| crystal | space group | case | theory | remark | result | observed |
|---|---|---|---|---|---|---|
| YPdAl6 | P4/mmm | - | r2SCAN | - | elastic constant (C11) 160 GPa; elastic constant (C12) 45.7 GPa; elastic constant (C13) 74.4 GPa; elastic constant (C33) 142 GPa; elastic constant (C44) 62.5 GPa; elastic constant (C66) 47.0 GPa | - |
| Au₇P₁₀I | P-31m | mobile electrons | HSE06 + SOC | - | Seebeck coefficient at 600 K (doping 1e+18 per cm³) -475 μV/K; Seebeck coefficient at 600 K (doping 1e+19 per cm³) -279 μV/K; Seebeck coefficient at 600 K (doping 1e+20 per cm³) -105 μV/K | - |
| Th2Co2In | P4/mbm | - | r2SCAN | - | energy above competing phases 18 meV/atom; states at Fermi level 0.69 per eV per atom | - |
| PuLaKCl₆ | P-31c | - | r2SCAN+rVV10 | - | magnetisation 0.24 T | - |
| Cr₂CdSe₃S | Imm2 | - | r2SCAN | - | electrons per atom (filled shells, S 3p) 4.9; band centre from the valence band top (filled shells, S 3p) -3.04 eV | - |
| Ba2MgCd3Ge4 | C222 | -1% biaxial strain in the (001) plane | PET-OMAD-S (machine-learned potential) | - | lowest optical phonon at the zone centre (negative if imaginary) 30.59 cm⁻¹ | - |
| SnZr₃B | Cmcm | - | r2SCAN | metallic, and in good metals electrons carry most of the heat | bulk over shear modulus 1.59; longitudinal sound speed 5.75 km/s; transverse sound speed 3.36 km/s; mean sound speed 3.73 km/s; Debye temperature 410 K; minimum lattice thermal conductivity 0.95 W/(m K) | - |
| BiAl₂Sb | I-42d | - | r2SCAN+rVV10 | - | shear modulus 29 GPa; Young's modulus 74 GPa | - |
| TiZr₃Sb₂As₂ | P3m1 | - | MS-PBEl | - | density of states within about 0.4 eV of the Fermi level 0.348 states/eV per atom | - |
| In₂Be₂HgCl₆ | P-1 | - | r2SCAN+rVV10 | - | energy above hull 42 meV/atom; cohesive energy 3.24 eV/atom; density 4.02 g/cm³; formation energy with spin-orbit coupling -1.256 eV/atom | - |
| Al₄MgSr | P6/mmm | - | r2SCAN | - | colour CIELAB (L*) 85; colour CIELAB (a*) 0.00; colour CIELAB (b*) -1; colour CIELAB (C*) 1 | - |
| Bi₃S₄ | R-3m | two-dimensional (2D) nanosheet, 2 layers | r2SCAN+D3(BJ) | - | cleavage energy 0.3 J/m2 | - |
| monoclinic Nb₁₂O₂₉ | - | +1.6% biaxial strain in the (100) plane | SevenNet-l3i5 (machine-learned potential) | - | volume 15 Å³/atom | unstrained Nb12O29 (C2/m): volume = 13.96 Å³/atom (diffraction) |
| Ag₃PSe₄(010) slab | Pmn2₁ | outermost layer 2 Se, subsurface 2 Ag, from the bulk band edges | HSE06 | - | surface electron affinity 4.3 eV | - |
| La2PdCu | P4/mmm | - | optB88-vdW | - | density of states within about 0.2 eV of the Fermi level 1.053 states/eV per atom; mean Fermi velocity 3.896 10⁵ m/s; shear modulus (Hill average) 16.13 GPa; Young's modulus (Hill average) 44.57 GPa; elastic constant C11 88.78 GPa; elastic constant C12 51.28 GPa | - |
| HNO₃ | P2₁/c | - | r2SCAN+rVV10 | - | energy above hull 0.0 meV/atom; cohesive energy 3.64 eV/atom; density 2.07 g/cm³ | density = 1.895 g/cm³ (single crystal, calculated from lattice constants, X-ray) |